Computed values

TaS2 (0001) [P6_3/mmc]/SrTe (100) [Fm-3m] stack by r2SCAN+rVV10 (remark: this method failed a lab check: work of separation) -> interfacial work of separation 0.48 J m⁻²
MoCrRh6 (space group P4/mmm, #123) by DFT (r2SCAN) -> average Bader charge of Mo 1.04 e, average Bader charge of Cr 1.02 e, average Bader charge of Rh -0.34 e
MgCdSe2 (space group R3m, #160), vacancy on the Cd sublattice, Δμ at the growth limit of lowest defect ΔH_f by r2SCAN+rVV10 with HSE06 band edges -> defect formation enthalpy with the Fermi energy at midgap 1.68 eV
Pr3NbO4I6 (space group P6_3/m, #176) by r2SCAN+rVV10 (remark: 4f moments left out) -> magnetic moment 0.00 μB/atom
La2HfTe4S (space group Pbam, #55) by r2SCAN+rVV10 -> G-modulus 32 GPa, E-modulus 81 GPa
LaAg4 (space group I4/mmm, #139) by DFT (r2SCAN) -> principal EFG component V_zz at the La site -8.42 ×10²¹ V/m², η_Q(La) 0.00, abs(C_Q) for La 41.9 MHz, La NQR frequency ν_NQR (highest line) 8.98 MHz, principal EFG component V_zz at the Ag site 4.61 ×10²¹ V/m², η_Q(Ag) 0.74
Sn2PbSi (space group P3m1, #156), 4.5 GPa by PET-MAD-S 1.6 (machine-learned potential) -> lowest zone-center optical phonon frequency (negative if imaginary) 14.23 cm^-1
pyrite-type NiSe2 (space group Pa-3) by PBE+D3 (remark: D3 may have made this false) -> longitudinal sound velocity 4.82 km/s, speed of sound (shear) 2.55 km/s, characteristic Debye temperature Θ 332 K [experiment: Debye temperature 297 K (calorimetric, low-temperature limit)]
Zn3GeTe2F6 (space group C2) by DFT (r2SCAN) -> bulk elastic modulus 44 GPa
Y2Pd2In3 (space group C2/m) by DFT (r2SCAN) -> partial DOS of Y 4d states at E_F per eV and Y atom 0.96, partial DOS of Pd 4d states at E_F per eV and Pd atom 0.19, partial DOS of In 5s states at E_F per eV and In atom 0.052, partial DOS of In 5p states at E_F per eV and In atom 0.43
quadruple perovskite CaCu3Fe4O12 (space group Im-3, #204) by r2SCAN+U -> abs(C_Q) for Cu 69.0 MHz, Cu NQR frequency ν_NQR (highest line) 34.7 MHz, principal EFG component V_zz at the Fe site -3.25 ×10²¹ V/m², η_Q(Fe) 0.28, principal EFG component V_zz at the O site -10.6 ×10²¹ V/m², η_Q(O) 0.29
Co8O2(AsO6)(AsO4)2 (space group C2/m, #12) by r2SCAN+U -> elastic stiffness constant C11 216 GPa, elastic stiffness constant C12 97.1 GPa, elastic stiffness constant C13 98.6 GPa, elastic stiffness constant C22 198 GPa, elastic stiffness constant C23 94.2 GPa, elastic stiffness constant C33 230 GPa
LaPtAlO6 (space group P312, #149), at a temperature of 300 K by DFT (r2SCAN) -> κ_L ∥ a (within one 100 nm grain) 3.2 W m-1 K-1, κ_L along b in a single 100 nm grain 3.2 W m-1 K-1, lattice thermal conductivity along the c axis within a single 100 nm grain 2.9 W m-1 K-1
Nb3Pd4C3 (space group P4/nmm) by DFT (r2SCAN) -> cell volume per atom 13.1 Å3/atom
thorium silicate (ThSiO4) (space group I4_1/a, #88) by DFT (r2SCAN) -> cell volume per atom 12.1 Å3/atom [experiment: ThSiO4 (I41/amd): volume 13.39 Å³/atom (diffraction)]
GaSiO3 (space group P-31m, #162) by r2SCAN0, of the electrons alone, at long wavelengths -> birefringence Δn 0.046, refractive index 1.758